First-principles data

Q: What does r²SCAN+rVV10 give for the cobalt carbide CoC4 (P-3m1, no. 164)?
A: The volume is 9 Å³ per atom.

Task: estimate the PET-OMat-S+D3(BJ) (machine-learned potential) result for Cd2Zn3S2Te3 (R3m, no. 160) ((0001) in-plane biaxial strain of +2%).
Answer: volume 28 Å³ per atom

Task: estimate the DFT (r2SCAN) result for VS (Cmcm).
Answer: volume 16 Å³ per atom
Experiment gives VS (P63/mmc) a volume of 14.21 Å³/atom (diffraction).

Task: estimate the r²SCAN+SOC result for the lanthanum palladium copper germanide La2PdCuGe2 (P-6m2, no. 187) (pressurized to 6 GPa).
Answer: volume 21 Å³ per atom

Q: What does DFT (r2SCAN) give for In3Al2As2NP2 (Cm)?
A: The volume is 22 Å³ per atom.

Task: estimate the rVV10 result for Sn2HfSSe5 (P3m1, no. 156).
Answer: volume 26 Å³ per atom

Task: estimate the DFT (r2SCAN) result for the Y-Sc-Mg-Ga compound YSc2MgGa4 (R-3m, no. 166).
Answer: volume 20 Å³ per atom

Q: What does DFT (r2SCAN) give for PtSi3P2 (P1, no. 1)?
A: The volume is 17 Å³ per atom.

Task: estimate the optB86b-vdW result for the Cu-Ga-Sn compound CuGaSn (P4/nmm, no. 129).
Answer: volume 19 Å³ per atom

Task: estimate the r²SCAN+rVV10 result for ordered Ge0.5Si0.5F3 (C2/c, no. 15).
Answer: volume 12 Å³ per atom

Task: estimate the DFT (LDA) result for the zirconium niobium nitride ZrNb2N (P4/nmm, no. 129).
Answer: volume 15 Å³ per atom

Q: What does optPBE-vdW give for MoCo4Al5 (P4/mmm) (+1.2% biaxial strain in the (001) plane)?
A: The volume is 13 Å³ per atom.